[PBEsol] Ta4GeSi (I422): lowest optical phonon at the zone centre (negative if imaginary) = 91.83 cm⁻¹, resistivity from phonons at 300 K (in the basal plane) = 52.20 μΩ cm, resistivity from phonons at 300 K (along c) = 34.95 μΩ cm, electron-phonon coupling constant λ = 0.432, electrons' mean free path at 300 K = 4.141 nm
[r2SCAN] InBi (indium monobismuthide) (No. 129), +1.6% equibiaxial strain in (001) (remark: doubtful: it relaxed to a cell whose proportions differ from the given one's by over 8%): lowest optical phonon at the zone centre (negative if imaginary) = 39.10 cm⁻¹
[MACE-MPA-0 (machine-learned potential)] CN2Nb3 (No. 38): lowest optical phonon at the zone centre (negative if imaginary) = 117.0 cm⁻¹
[r2SCAN] BiF6Ga (No. 148), -0.5% equibiaxial strain in (11-20): lowest optical phonon at the zone centre (negative if imaginary) = 105.9 cm⁻¹
[PET-OMat-S (machine-learned potential)] PtCo3Ge2 (P-6m2): lowest optical phonon at the zone centre (negative if imaginary) = -32.42 cm⁻¹
[PET-MAD-S 1.6 (machine-learned potential)] Sc2SnN (P63/mmc): lowest optical phonon at the zone centre (negative if imaginary) = 54.97 cm⁻¹
[PBEsol] Ag2Pd (No. 164): lowest optical phonon at the zone centre (negative if imaginary) = 73.14 cm⁻¹
[PET-OMAD-S (machine-learned potential)] GePbPt2Ti2 (No. 160): lowest optical phonon at the zone centre (negative if imaginary) = 68.26 cm⁻¹
[HSE06] NiY2Zn (No. 123): lowest optical phonon at the zone centre (negative if imaginary) = 92.90 cm⁻¹
[PET-MAD-S 1.6 (machine-learned potential)] SSeTlY (No. 187), under uniaxial strain of -3.6% in the [0001] direction, other dimensions fixed: lowest optical phonon at the zone centre (negative if imaginary) = 37.61 cm⁻¹
[r2SCAN] AsIn4N2P (No. 121): lowest optical phonon at the zone centre (negative if imaginary) = 80.75 cm⁻¹
[r²SCAN+D3(BJ)] ClH6IO2 (No. 160), -1% equibiaxial strain in (0001): lowest optical phonon at the zone centre (negative if imaginary) = 68.75 cm⁻¹
[HSE06] TlSbF4 (C2): lowest optical phonon at the zone centre (negative if imaginary) = 39.01 cm⁻¹
[PBEsol] orthorhombic zinc monoarsenide: lowest optical phonon at the zone centre (negative if imaginary) = 49.99 cm⁻¹, mean lattice thermal conductivity at 300 K = 2.828 W/(m K), mean lattice thermal conductivity at 300 K with a single isotope of each element = 2.840 W/(m K); vs observed: thermal conductivity = 2 W/(m K) (295 K, total conductivity measured at 2-400 K)
[vdW-DF2] CoN2Si (No. 194), at the lattice parameters of CoCN2: lowest optical phonon at the zone centre (negative if imaginary) = -248.9 cm⁻¹
[PBEsol] Al2BaO9Sr2Zr (No. 164): lowest optical phonon at the zone centre (negative if imaginary) = 103.2 cm⁻¹